DFT results

ScSe₂S (Cmcm) / r²SCAN+rVV10 / states at the Fermi level: 0.14 per eV per atom
ordered RuAs₁.₅P₀.₅ (Pm) / r²SCAN + spin-orbit coupling (remark: The undoped crystal's own electrons and holes change the coefficient by 10 μV/K or more up to 10¹⁸ per cm³ at 600 K and up to 10²⁰ at 900 K, and the second set's often at heavier doping and lower temperature too. Those values hang on the gap, and on giving electrons and holes the same relaxation time. r2SCAN usually makes a gap too narrow. HSE06 gives these bands a gap of 0.84 eV) / undoped carriers of each sign (300 K): 2.1e+15 per cm³ / undoped carriers of each sign (600 K): 8.6e+17 per cm³ / undoped carriers of each sign (900 K): 1e+19 per cm³
Mg₆GaSn (P4/mmm), neutral antisite Ga on the Mg sublattice (next to 4 Ga and 8 Mg), 32-atom supercell, referenced to the pure elements / SCAN+rVV10 (remark: doubtful: it includes the strain energy of another functional's geometry) / formation energy: -0.20 eV
CoSn(SO₄)₂ (P1̄) / r²SCAN+U and HSE06 (remark: has imaginary modes) / electronic permittivity: 3.12 / refractive index: 1.77 / birefringence: 0.031 / reflectance below the gap: 0.077 / electronic polarisability: 15.5 Å³ per formula unit / highest polar longitudinal frequency: 1255 cm-1
MgZn₆Ga (Pmm2) / r2SCAN meta-GGA / width of hyperbolic range: 0.00 eV / mean interband ε2 from 800 to 2500 nm: 62
Fm-3m KF(100) on Amm2 BaTiO3(100) / r²SCAN+rVV10 with HSE06 band edges / valence offset (film less substrate): -2.95 eV / conduction offset (film less substrate): 1.94 eV
FeNi₂Ir₃ (C2/m) / r2SCAN meta-GGA / field gradient Vzz (Fe): -3.65 ×10²¹ V/m² / field gradient's asymmetry (Fe): 0.98 / field gradient Vzz (Ni): -1.20 ×10²¹ V/m² / field gradient's asymmetry (Ni): 0.17 / quadrupole coupling size (Ni): 4.70 MHz / highest NQR line (Ni): 2.36 MHz
Ca₂MnTiO₆ (I4/m) / r²SCAN+U / mean Bader basin volume (Ca): 11.3 Å³ / mean Bader basin volume (Mn): 6.4 Å³ / mean Bader basin volume (Ti): 6.6 Å³ / mean Bader basin volume (O): 11.9 Å³
C₁₁H₁₀O₅ (P2₁) / r²SCAN+rVV10 / energy above hull: 176 meV/atom / cohesive energy: 5.15 eV/atom / density: 1.62 g/cm³
Sr2CdTeO6 (C2/m), (010) surface, 11.5 Å film / GGA-PBEsol / surface ionization energy: 6.19 eV
Mo₃Co₂PtAl₂ (Pm) / GGA-PBEsol / density of states within about 0.4 eV of the Fermi level: 0.935 states/eV per atom
C₁₂H₁₀Cl₂HgN₂O₄ (P1̄) / r²SCAN+D3(BJ) (remark: doubtful) / hole mass (harmonic mean over directions): 2.055 m_e
BaAgP₃O₉ (P2₁2₁2₁), O vacancy, 4a (0.19, 0.7, 0.13), allowed μ_i giving the lowest defect ΔH_f / r²SCAN with HSE06 band edges (remark: further charges may be stable) / formation energy with Fermi level at valence band top (charge 0): 2.20 eV
TaMn₂ Laves phase / OFR2 / formation energy: -0.25 eV/atom [measured: formation enthalpy = -43.51 kJ/mol (C14 Laves, MgZn2-type, high-temperature direct synthesis calorimetry)]
MgCrP₂O₇ (C2), As at the P position, 12.5% As doping / PBEsol+U / net spin moment of the cell: 16 μB / largest spin moment on one atom: 3.844 μB
Hf2RuPd (P4/mmm) / r2SCAN meta-GGA / elastic constant (C11): 282 GPa / elastic constant (C12): 125 GPa / elastic constant (C13): 149 GPa / elastic constant (C33): 235 GPa / elastic constant (C44): 62.2 GPa / elastic constant (C66): 57.8 GPa
calcite-type GaBO₃, n-type conduction / HSE06 + spin-orbit coupling / Seebeck coefficient at 600 K (doping 1e+18 per cm³): -533 μV/K / Seebeck coefficient at 600 K (doping 1e+19 per cm³): -336 μV/K / Seebeck coefficient at 600 K (doping 1e+20 per cm³): -155 μV/K / Seebeck coefficient at 600 K (doping 1e+21 per cm³): -42 μV/K
antiperovskite Ca₃AuN / HSE06 hybrid DFT / theoretical band gap: 0.00 eV
RbLa(NH₂)₄ (C2/c) / r²SCAN shifted to the HSE06 gap / onset of direct absorption at 1 per μm: 4.23 eV / theoretical onset above band gap: 0.38 eV / onset of direct absorption at 10 per μm: 5.52 eV / direct absorption at 589 nm: 0.00 per μm / efficiency of an ideal solar cell 0.5 μm thick by direct absorption: 0.0 %
YCuS₂ (Pnma) / r2SCAN meta-GGA / hole mass (along b): 0.88 m_e / hole mass (along c): 1.4 m_e / hole mass (along a): 2.7 m_e
ordered RuGe₀.₅Si₀.₅ (P4/mmm) / r2SCAN meta-GGA / interband ε2 (0.5 eV): 21 / interband ε2 (0.75 eV): 11 / interband ε2 (1 eV): 8.3 / interband ε2 (1.25 eV): 7.8 / interband ε2 (1.5 eV): 9.4 / interband ε2 (2 eV): 13
Sc₂(HPO₃)₃ (Pnma) / r2SCAN meta-GGA / magnetic moment: 0.00 μB/atom
TaPd₆Au₅ (Cmmm) / r2SCAN meta-GGA / colour CIELAB (L*): 84 / colour CIELAB (a*): -2 / colour CIELAB (b*): 3 / colour CIELAB (C*): 4
MgMn₂S₄ (Imma) / r2SCAN meta-GGA / field gradient Vzz (Mg): -0.32 ×10²¹ V/m² / field gradient's asymmetry (Mg): 0.32 / quadrupole coupling size (Mg): 1.55 MHz / highest NQR line (Mg): 0.457 MHz